Crystal  Space group  Case  Theory  Emission energy Eem of Mn²⁺ [eV]
CaMgAuI5  C2/m  ion: Mn2+  a hybrid's calculation of manganese's light (HSE06 ΔSCF on r2SCAN+U's structure, scaled to measurement)  1.87
Mg2Al2Te2S3  P-3m1  -  a hybrid's calculation of manganese's light (HSE06 ΔSCF on r2SCAN+U's structure, scaled to measurement)  1.84
double perovskite Ba2MgWO6  Fm-3m  -  a hybrid's calculation of manganese's light (HSE06 ΔSCF on r2SCAN+U's structure, scaled to measurement)  1.598
NaLiCd2Al2F12  I41/acd  -  a hybrid's calculation of manganese's light (HSE06 ΔSCF on r2SCAN+U's structure, scaled to measurement)  2.41